First-principles data

Compound & Space group & Case & measured & Method & Computed min. direct gap [eV] \\
\hline
zinc-blende aluminum phosphide & F-43m & - & smallest direct gap 3.62 eV & DFT-LDA & 3.224 \\
lithium gallate (LiGaO2) & I41/amd & - & LiGaO2 (orthorhombic, Pna21): band gap 5.6 eV & HSE06 hybrid DFT & 5.568 \\
CdSSe2Zn2 & Cm & ε_[100] = +0.5%, uniaxial & - & HSE06@PBE & 1.851 \\
zinc-blende GaAs & F-43m & -3% biaxial strain in the (111) plane & unstrained GaAs (zincblende, F-43m): band gap 1.43 eV & GW (G0W0 from LDA) & 1.132 \\
C2HfSi & P63mc & +1.5% biaxial strain parallel to (0001) & - & HSE06@PBE & 1.958 \\
double perovskite F6InNaRb2 & - & - & - & HSE06@PBE & 7.730 \\
calcite (calcium carbonate) & - & - & - & r2SCAN+rVV10 & 5.822 \\
zinc-blende beryllium selenide & F-43m & at 6 GPa & BeSe (zincblende, F-43m) at ambient pressure: smallest direct gap 5.5 eV (direct gap at zone centre) & GW (G0W0 from PBE) & 6.302 \\
BInN2 & P-4m2 & -1% biaxial strain parallel to (110) & - & HSE06@PBE & 2.039 \\
frankdicksonite (barium fluoride) & - & at 7.5 GPa & BaF2 (Fm-3m) at ambient pressure: smallest direct gap 11.0 eV (far-UV reflectance) & HSE06 hybrid DFT & 9.482 \\
CsCu2Cl3 & Cmcm & - & CsCu2Cl3 (Cmcm): optical gap 4.33 eV (film, 90 K, optical absorption) & PBE0 & 4.418 \\
Ba2MgGe2O7 & P-421m & - & - & LAK & 4.494 \\
GeMgO2 & R-3m & - & - & GGA-PBEsol & 1.382 \\
InGaSSe & P3m1 & - & - & PBE+D3(BJ) & 0.697 \\
ordered CdS0.5Se0.5 & P-4m2 & ε_[001] = -1%, uniaxial & - & HSE06@PBE & 1.654 \\
rock-salt strontium sulfide & - & at 1 GPa & SrS (NaCl structure, Fm-3m) at ambient pressure: smallest direct gap 4.83 eV (2 K, at X) & GGA-PBEsol & 2.718 \\
Ca2Ge & Fm-3m & - & - & HSE06@PBE & 1.141 \\
Al3InP2Sb2 & Cm & (010) surface, 10.6 Å film & - & HSEsol & 1.593 \\
AlBN2 & P-4m2 & +3% shear strain between [001] and [100] & - & DFT-LDA & 3.024 \\
ordered In0.5Al0.5N & P3m1 & - & In0.5Al0.5N (alloy, wurtzite, P63mc): optical gap 2.56 eV (film, sputtered on sapphire, degenerate n-type 10^20-10^21 cm-3, Burstein-Moss shifted) & r2SCAN meta-GGA & 1.379 \\
potassium bromide (KBr) & Fm-3m & constrained to the RbBr lattice & unstrained KBr (Fm-3m): band gap 7.4 eV & HSE06@PBE & 5.252 \\
ordered InSe0.5S0.5 & - & atomically thin sheet & - & HSE06@PBE & 2.531 \\
InAlP2 & P-4m2 & -3.6% uniaxial strain along [100], other dimensions held & Al0.5In0.5P (alloy, F-43m): smallest direct gap 2.61 eV (film, 6e+17 carriers per cm³, p-type cladding layer in laser structure, photoreflectance) & HSE06@PBE & 2.216 \\
cubic lithium sulfide & - & at 10 GPa & - & HSE06@PBE & 6.167 \\